r2SCAN gives triclinic AgKHF6 in P1 a cell volume per atom of 14.5 A^3/atom. PBEsol gives monoclinic Sn4Au2Co in C2/m a cell volume per atom of 21.1 A^3/atom. SCAN gives WRu in P4/nmm a cell volume per atom of 14.4 A^3/atom. r2SCAN gives tetragonal MgYCa in I4mm a cell volume per atom of 32.3 A^3/atom. r²SCAN+U gives tetragonal Mg(VO)2(PO4)2·4H2O in I4/m a cell volume per atom of 9.7 A^3/atom. r2SCAN predicts that tetragonal GaIrTcTa in P42/mmc has a cell volume per atom of 15.0 A^3/atom. r²SCAN+D4 predicts that C6H3F3 in C2/c (at 1.5 GPa) has a cell volume per atom of 9.7 A^3/atom. Experiment gives C6H3F3 (C2/c) at ambient pressure a volume of 11.65 Å³/atom (233 K, diffraction). r²SCAN+U gives tetragonal AlCoCuO4 in P4122 a cell volume per atom of 9.3 A^3/atom.